{"formula": "NiPdGe", "sg": "No. 189", "xc": "r²SCAN", "remark": "the crystal is unstable", "energy released in the reaction with solid sulfur [eV per S atom]": 0.71}
{"formula": "Ca2NiSi3", "sg": "Pmmn", "xc": "r²SCAN", "average vacancy-set energy [eV]": 1.25}
{"formula": "KAgCeF6", "sg": "No. 147", "xc": "r2SCAN shifted to the HSE06 gap", "calculated offset of the absorption onset above the band gap [eV]": 0.01, "threshold energy for direct absorption of 10 per micrometer [eV]": 2.54, "direct-transition absorption coefficient α(589 nm) [per μm]": 0.00, "ideal PCE at 0.5 μm absorber thickness (direct transitions only) [%]": 14.9}
{"formula": "Mn4Te3Se", "sg": "No. 187", "xc": "r2SCAN + spin-orbit coupling", "magnetic anisotropy constant K [MJ/m³]": -0.58, "magnetocrystalline energy [meV per magnetic atom]": -0.17}
{"formula": "In5N2PAs2", "sg": "Imm2", "xc": "r²SCAN", "formation energy [eV per atom]": -0.14}
{"formula": "HfVSn4", "sg": "I4/mcm", "xc": "r²SCAN", "PDOS(EF) of hafnium 5d orbitals per eV per atom of Hf": 0.63, "PDOS(EF) of vanadium 3d orbitals per eV per atom of V": 0.80, "PDOS(EF) of tin 5s orbitals per eV per atom of Sn": 0.028, "PDOS(EF) of tin 5p orbitals per eV per atom of Sn": 0.22}
{"formula": "KTaO2", "sg": "P63/mmc", "case": "(0001) surface", "xc": "r²SCAN", "surface formation energy [J m-2]": 0.40}
{"formula": "cubic germanium telluride", "sg": "No. 225", "case": "at 8 GPa", "xc": "SCAN+rVV10", "volume [Å³/atom]": 22.9, "measured": "GeTe (Fm-3m) at ambient pressure: volume 27.16 Å³/atom (diffraction)"}
{"formula": "bilayer with PtTeSe on top of MoSeS", "xc": "r2SCAN+rVV10 with HSE06 band edges", "remark": "this method failed a lab check: barrier for holes", "band offset VBM(MoSeS) − VBM(PtTeSe) [eV]": -0.624}
{"formula": "Ba3MnRu2O9", "sg": "No. 164", "xc": "r2SCAN+U", "incompressibility [GPa]": 144}
{"formula": "AlB2-type ZrB2", "sg": "P6/mmm", "xc": "r²SCAN", "magnitude of the B quadrupole coupling constant [MHz]": 0.090, "highest ν_NQR(B) [MHz]": 0.045}
{"formula": "CdSnAsP", "sg": "No. 24", "case": "C_P center, in the growth that favours it most", "xc": "r2SCAN+rVV10 with HSE06 band edges", "defect formation energy of the +1 charge state for EF at the valence band edge [eV]": 3.65, "defect formation energy of the 0 charge state for EF at the valence band edge [eV]": 3.13, "defect formation energy of the -1 charge state for EF at the valence band edge [eV]": 3.15}
{"formula": "VPt12Ga3", "sg": "No. 123", "xc": "r²SCAN", "shear elastic modulus [GPa]": 83.8, "modulus of elasticity [GPa]": 225, "Poisson coefficient": 0.34, "mass per unit volume [g/cm3]": 18.1, "bulk modulus under hydrostatic loading [GPa]": 242, "Ranganathan–Ostoja-Starzewski anisotropy index": 0.14}
{"formula": "CuCoIn2Se5", "sg": "No. 6", "xc": "r2SCAN+rVV10", "magnetization M [μB per atom]": 0.01}
{"formula": "BaAgScSe3", "sg": "P21/m", "case": "Ba on Ag's site", "xc": "HSE06", "transition level ε(0/+1) measured from the VBM [eV]": 1.39, "transition level ε(0/+1) measured down from the CBM [eV]": 0.03}
{"formula": "Ti2SnN", "sg": "P63/mmc", "xc": "r²SCAN", "mass per unit volume [g/cm3]": 6.54, "ΔE vs. competing phases [meV/atom]": 9, "energy of cohesion [eV per atom]": 5.51, "density of states at the Fermi energy [per eV per atom]": 0.72}